Calculated properties

With DFT (r2SCAN), we obtain for V5GaSn2 in I4/mcm a formation energy per atom of -0.2 eV per atom.
Calculations on In2Al2As3Sb in Amm2 with mBEEF (remark: doubtful: it includes the strain energy of another functional's geometry) yield a formation energy per atom of -0.4 eV per atom.
Calculations on Eu3Cu2Se4 in C2/m with DFT (r2SCAN) yield a formation energy per atom of -1.6 eV per atom.
In the lab, MgTi2O5 (Cmcm) shows a formation enthalpy of -2509.3 kJ/mol (298 K, solution calorimetry). Calculations on karrooite (magnesium dititanate) with hybrid DFT (HSE06) yield a formation energy per atom of -3.1 eV per atom.
Calculations on a random substitutional alloy of NixMg1−xMoO4 (x = 0.25) in P2/c with r2SCAN+U yield a formation energy per atom of -2.2 eV per atom.
Calculations on Ra2Cr2OSe2F2 in I4/mmm with DFT (r2SCAN) yield a formation energy per atom of -2.4 eV per atom.
With hybrid DFT (HSE06), we obtain for Ti2Ru3Al in P4/mmm a formation energy per atom of -1.0 eV per atom.
With r2SCAN+U, we obtain for Li2FeRh3O8 in R-3m a formation energy per atom of -1.4 eV per atom.
Calculations on SrY2S3 in P-3m1 (P-3m1 (form 2) before relaxation) with DFT (PBEsol) yield a formation energy per atom of -2.1 eV per atom.
When LaAl3 (P63/mmc) is measured, the formation enthalpy is -176 kJ/mol (powder, direct calorimetry). With vdW-DF2, we obtain for D019 lanthanum trialuminide a formation energy per atom of -0.5 eV per atom.
Calculations on Ga3AlP2Bi2 in R3m with SG4 yield a formation energy per atom of 0.0 eV per atom.
With r2SCAN+U, we obtain for Ba2AgCo3F12 in C2/m a formation energy per atom of -2.8 eV per atom.